Calculated properties

## antifluorite magnesium stannide (space group Fm-3m)
HSE results
optical permittivity ε_opt: 15.7
n: 3.96
optical anisotropy Δn: 0.000
normal-incidence reflectance below the band gap: 0.356
electronic polarizability: 15.3 Å³ per formula unit
observed: electronic permittivity = 16.4 (near-infrared refractive index), refractive index = 4.2 (at 550 nm, approximate value)

## Mg2Nb2O7 (space group P-1)
HSE results
optical permittivity ε_opt: 3.57
n: 1.89
optical anisotropy Δn: 0.112
normal-incidence reflectance below the band gap: 0.095
electronic polarizability: 15.4 Å³ per formula unit